* FeScF6 (R-3, No. 148): r²SCAN+U computed Eg (direct) 4.24 eV
* LiMgCoH6 (P4/nmm): DFT-r2SCAN computed Eg (direct) 2.83 eV
* K2MoO4(CO2) (C2, No. 5): DFT-HSE06 computed Eg (direct) 6.15 eV
* β-PbO (Pbcm): DFT-HSE06 computed Eg (direct) 3.10 eV [observed: PbO (P4/nmm): smallest direct gap 2.84 eV (300 K, optical absorption)]
* Zr2TiCl6 (Cm, No. 8): DFT-HSE06 computed Eg (direct) 1.73 eV
* KScOsO6 (F-43m): DFT-r2SCAN computed Eg (direct) 0.75 eV
* RbAuS (Cmcm, No. 63): r²SCAN+rVV10 computed Eg (direct) 2.52 eV
* RbPb3O3F3 (R3, No. 146): DFT-HSE06 computed Eg (direct) 2.30 eV
* Cd2Nb2O7 (Fd-3m, No. 227): DFT-HSE06 computed Eg (direct) 4.01 eV
* InAsO4 (I-4, No. 82): DFT-HSE06 computed Eg (direct) 4.90 eV
* KAgPo (P4/nmm, No. 129): DFT-HSE06 computed Eg (direct) 0.79 eV
* Rb3BrF2 (P-3m1, No. 164): DFT-HSE06 computed Eg (direct) 5.16 eV
* Lu2CCl2 (P3m1, No. 156): DFT-HSE06 computed Eg (direct) 1.82 eV
* Rb3Ga5Al4 (I-4m2, No. 119): DFT-HSE06 computed Eg (direct) 0.49 eV
* Ag2GeTe3 (Cmc2_1, No. 36): DFT-HSE06 computed Eg (direct) 0.72 eV
* layered LiVO2: r²SCAN+U computed Eg (direct) 1.40 eV
* Rb2CrI4 (Cmce, No. 64): r²SCAN+rVV10 computed Eg (direct) 0.38 eV
* Be2Al3As3I4 (C2, No. 5): HSE06+D3 computed Eg (direct) 2.54 eV, calculated density 4.39 g/cm3, signed distance to the hull of all other phases (positive above) 32 meV/atom
* CsYO2 (P6_3/mmc, No. 194): r²SCANh computed Eg (direct) 4.37 eV, calculated density 5.74 g/cm3, signed distance to the hull of all other phases (positive above) -46 meV/atom
* KBa2Ta3O10 (Amm2, No. 38): DFT-HSE06 computed Eg (direct) 3.72 eV
* AgBrF4 (I4/mcm, No. 140): DFT-HSE06 computed Eg (direct) 3.32 eV
* MnPtF6 (R-3, No. 148): DFT-r2SCAN computed Eg (direct) 1.56 eV
* Li2SrSnS4 (I-42m, No. 121): DFT-HSE06 computed Eg (direct) 3.65 eV [observed: optical gap 3.1 eV (at an unstated temperature, from the absorption edge)]
* melilite-type Sr2MgGe2O7: PBE0 computed Eg (direct) 6.33 eV, calculated density 4.25 g/cm3
* CuSi2P3 (Imm2, No. 44): DFT-HSE06 computed Eg (direct) 0.29 eV, calculated density 3.28 g/cm3, signed distance to the hull of all other phases (positive above) 6 meV/atom
* behierite (TaBO4): DFT-HSE06 computed Eg (direct) 5.29 eV
* 1T-ZrS2: DFT-HSE06 computed Eg (direct) 2.59 eV
* orthorhombic-I ZrO2 (Pbca): DFT-HSE06 computed Eg (direct) 5.54 eV [observed: ZrO2 (monoclinic, P21/c): smallest direct gap 5.3 eV (electron energy loss spectroscopy)]
* SnBr2 (P-3m1, No. 164): HSE06+D3 computed Eg (direct) 2.66 eV, calculated density 4.67 g/cm3 [observed: SnBr2 (Pnma): band gap 3.4 eV, density 4.923 g/cm³]
* BaCrF4 (Fddd, No. 70): r²SCAN+U computed Eg (direct) 3.29 eV
* AuScS2 (R-3m): DFT-HSE06 computed Eg (direct) 3.01 eV
* α-SrTa2O6: DFT-HSE06 computed Eg (direct) 4.84 eV, computed energy gap including spin-orbit interaction 4.82 eV, calculated density 7.63 g/cm3, signed distance to the hull of all other phases (positive above) -27 meV/atom [observed: band gap 4.4 eV (orthorhombic)]